DFT results

Task: estimate the r2SCAN result for GaPtSc4Zn2 in R-3m.
Answer: ΔHf -0.73 eV atom⁻¹

Q: What does r2SCAN give for DyPdGa2 in Cmcm?
A: The bulk modulus B is 109 GPa.

Task: estimate the HSE06 result for BrCl6KV in C2.
Answer: calculated smallest valence-to-conduction band separation at the same k-point 2.36 eV

Task: estimate the HSE06 result for BrCl2Nd in P21/m (remark: 4f levels left out).
Answer: calculated energy gap 4.97 eV

Q: What does r2SCAN give for Ga4InRhY in P4/mmm?
A: The electronic density of states at the Fermi level N(EF) is 0.25 per eV per atom.

Q: What does r2SCAN give for B6Co2NiY2 in Cmmm?
A: The ε2^inter(0.5 eV) is 33, the ε2^inter(0.75 eV) is 41, the ε2^inter(1 eV) is 36, the ε2^inter(1.25 eV) is 37, the ε2^inter(1.5 eV) is 34 and the ε2^inter(2 eV) is 20.

Task: estimate the r2SCAN result for CuNi3 in P-6m2.
Answer: ε2^inter(0.5 eV) 105, ε2^inter(0.75 eV) 72, ε2^inter(1 eV) 51, ε2^inter(1.25 eV) 36, ε2^inter(1.5 eV) 34 and ε2^inter(2 eV) 23

Task: estimate the r2SCAN result for NbNd3O7 in Pnma.
Answer: rms vibrational amplitude of neodymium along a single axis at T = 298 K 0.073 Å, rms vibrational amplitude of niobium along a single axis at T = 298 K 0.065 Å and rms vibrational amplitude of oxygen along a single axis at T = 298 K 0.096 Å

Q: What does DD-RSH-CAM give for antisite In on the Sr sublattice (In_Sr) in calcium ferrite-type In2O4Sr (remark: further charges may be stable)?
A: The donor level (0/+) above Ev is 3.79 eV, the donor level (0/+) below Ec is 0.81 eV, the acceptor level (-/0) above Ev is 3.95 eV and the acceptor level (-/0) below Ec is 0.65 eV.

Task: estimate the r2SCAN result for BaGaGe in P63/mmc (remark: has imaginary modes; without LO-TO splitting).
Answer: ω_max(Γ) 237 cm-1

Task: estimate the r²SCAN with HSE06 band edges result for Sr2In2O5 in C2/m.
Answer: p-type pinning level above the valence band edge 0.92 eV and depth of the n-type pinning level below EC -0.32 eV

Q: What does r2SCAN give for the (041) surface of BCo3 in Cmcm?
A: The surface energy σ is 2.58 J m-2.

Task: estimate the r2SCAN result for Al4Cu3La2Pt in P-4m2.
Answer: electronic density of states at the Fermi level N(EF) 0.66 per eV per atom

Q: What does r2SCAN give for Ag2BiBr6Rb in R3?
A: The band gap Eg neglecting spin-orbit coupling (r2SCAN) is 2.38 eV.

Task: estimate the r2SCAN result for Ho on CdTe(001).
Answer: specific interface energy γi -1.80 J m-2

Task: estimate the HSE06+SOC result for conduction electrons in BaCa2Te3 in P-3m1.
Answer: thermoelectric power at 900 K and a carrier density of 1e+18 cm⁻³ -625 uV/K, thermoelectric power at 900 K and a carrier density of 1e+19 cm⁻³ -427 uV/K, thermoelectric power at 900 K and a carrier density of 1e+20 cm⁻³ -235 uV/K and thermoelectric power at 900 K and a carrier density of 1e+21 cm⁻³ -77 uV/K

Q: What does r²SCAN+SOC give for hole-type charge carriers in NiSiTe in Pca21 (remark: The undoped crystal's own electrons and holes change the coefficient by 10 μV/K or more up to 10²¹ per cm³ at 300 K, up to 10²¹ at 600 K and up to 10²¹ at 900 K, and the second set's often at heavier doping and lower temperature too. Those values hang on the overlap, and on giving electrons and holes the same relaxation time. r2SCAN can close a real gap. HSE06 gives these bands no gap)?
A: The thermoelectric power at 600 K and a carrier density of 1e+18 cm⁻³ is 65 uV/K, the thermoelectric power at 600 K and a carrier density of 1e+19 cm⁻³ is 66 uV/K, the thermoelectric power at 600 K and a carrier density of 1e+20 cm⁻³ is 70 uV/K and the thermoelectric power at 600 K and a carrier density of 1e+21 cm⁻³ is 75 uV/K.

Task: estimate the r²SCAN+rVV10 result for AmBa2S6 in P42/nmc.
Answer: Am spin moment magnitude (with SOC) 5.26 μB and net spin moment μS from a spin-orbit calculation 4.85 μB per formula unit

Task: estimate the r²SCAN+rVV10 result for amorphous Si80B20 oxynitride with 29% N (remark: a learned potential made the glass).
Answer: mean Born effective charge (BEC) on boron atoms 2.06 e, mean Born effective charge (BEC) on nitrogen atoms -2.02 e, mean Born effective charge (BEC) on oxygen atoms -1.71 e and mean Born effective charge (BEC) on silicon atoms 3.23 e

Task: estimate the LDA result for In3Zn in Pm-3m (remark: doubtful).
Answer: near-Fermi-level density of states (DOS, window half-width ≈ 0.2 eV) 0.386 states/eV per atom and mean Fermi speed 15.14 10⁵ m/s

Task: estimate the HSE03 result for Cu2SnS3 in Imm2.
Answer: minimum optical phonon frequency ω_min at the Γ point (imaginary modes negative) 64.87 cm-1

Q: What does DSH give for AgAlS2 in P3m1?
A: The calculated smallest valence-to-conduction band gap at the same k-point is 3.081 eV.
In the lab, AgAlS2 (I-42d) shows a band gap of 3.13 eV (single crystal, room-temperature gap).

Q: What does r2SCAN give for BaIn2ZrF8 in P2/m?
A: The volume is 18.8 Å3/atom.

Q: What does HSE06 give for Br5MoORb2 in I4mm?
A: The highest Mo on-site moment magnitude within atom-centered spheres is 0.40 μB.

Q: What does r²SCAN+rVV10 give for SiMgOxNy glass (Si:Mg = 64:36, O:N = 66:34) (remark: a learned potential made the glass)?
A: The mass density is 2.774 g/cm³, the modulus of elasticity is 128.299 GPa, the mean cation coordination number is 4.251, the average bond length is 1.835 Å and the energy of formation ΔEf is -2.287 eV atom⁻¹.

Q: What does r²SCAN+rVV10 give for Ca4Sn3Te7 in I4/mmm?
A: The modulus of rigidity (G) is 28 GPa and the modulus of elasticity is 69 GPa.

Task: estimate the r2SCAN result for CrFe4Ir in F-43m.
Answer: 3d-projected local density of states at the Fermi level per eV per chromium atom 0.35, 3d-projected local density of states at the Fermi level per eV per iron atom 0.42 and 5d-projected local density of states at the Fermi level per eV per iridium atom 0.40

Q: What does r²SCAN+U give for BaF4Ni in Cmc21?
A: The site magnetic moment (max.) is 1.73 μB, the magnetization is 0.00 T and the magnetic energy difference ΔE = E_other − EFM (lowest-energy other order) is -30 meV per magnetic atom.
As measured, it has an ordered moment of 1.96 μB (for Ni, 4.2 K, powder neutron diffraction).

Task: estimate the r²SCAN+SOC result for holes in Sr2CaTe3 in P-3m1.
Answer: (S²σ/τ)_max at T = 300 K 5.2 ×10¹⁰ W/(m K² s) and (S²σ/τ)_max at T = 600 K 13 ×10¹⁰ W/(m K² s)

Task: estimate the r²SCAN+SOC result for B1 AsEr (remark: The undoped crystal's own electrons and holes change the coefficient by 10 μV/K or more up to 10²⁰ per cm³ at 300 K, up to 10²¹ at 600 K and up to 10²¹ at 900 K, and the second set's often at heavier doping and lower temperature too. Those values, of which some even have their sign reversed, hang on the overlap, and on giving electrons and holes the same relaxation time. r2SCAN can close a real gap. In the DFT code and without spin-orbit coupling, HSE06 gives these bands no gap).
Answer: thermopower of the undoped material at 300 K assuming DOS-proportional scattering -6 uV/K, thermopower of the undoped material at 600 K assuming DOS-proportional scattering -11 uV/K and thermopower of the undoped material at 900 K assuming DOS-proportional scattering -14 uV/K

Q: What does PET-MAD (a learned potential that was trained on r²SCAN), at its own relaxed structure and not DFT's give for rock-salt ScN in Fm-3m?
A: The volume is 11.2 Å3/atom.
As measured, it has a volume of 10.94 Å³/atom (diffraction).

Task: estimate the AM05 result for At4HgIn in I-4.
Answer: near-Fermi-level density of states (DOS, window half-width ≈ 0.2 eV) 0.497 states/eV per atom